Measured properties

compound, source, volume of the conventional unit cell [Å³]
"CeB2C (R-3m, hexagonal axes, 36 atoms per cell, diffraction)", lab-measured, 426
"Ba2TiO4 (P21/c, 28 atoms per cell, diffraction)", lab-measured, 493
"MgFe2O4 (Fd-3m, Z = 8)", lab-measured, 588
"Ba2CaC6N6O6 (R-3, hexagonal axes, Z = 3, 153 K, diffraction)", lab-measured, 776
"CeN (B1, Fm-3m, 8 atoms per cell)", lab-measured, 127
"ScB4Os3 (Cmcm, 32 atoms per cell, diffraction)", lab-measured, 342
"C3N4 (I-42m, Z = 2, single crystal, synchrotron single-crystal XRD)", lab-measured, 83
"In2Mo6Te6 (Tl2Mo6Se6 type, P63/m, 14 atoms per cell, powder, X-ray diffraction)", lab-measured, 346
"K2Se (C1, Fm-3m, Z = 4)", lab-measured, 452
"K2SiF6 (Fm-3m, Z = 4, 299 K, powder X-ray diffractometer)", lab-measured, 538
"Na2LiFeSi6O15 (Cmce, 200 atoms per cell, diffraction)", lab-measured, 2440
"Nb3Ga (A15, Pm-3n, Z = 2)", lab-measured, 138
"B5PbO7F3 (Cmc21, 64 atoms per cell, 296 K, diffraction)", lab-measured, 709
"SiO2 (P1, Z = 4, diffraction)", lab-measured, 177
"Ca2CO3F2 (Pbcn, 32 atoms per cell, diffraction)", lab-measured, 378
"AlP3O9 (Cc, Z = 12, diffraction)", lab-measured, 1780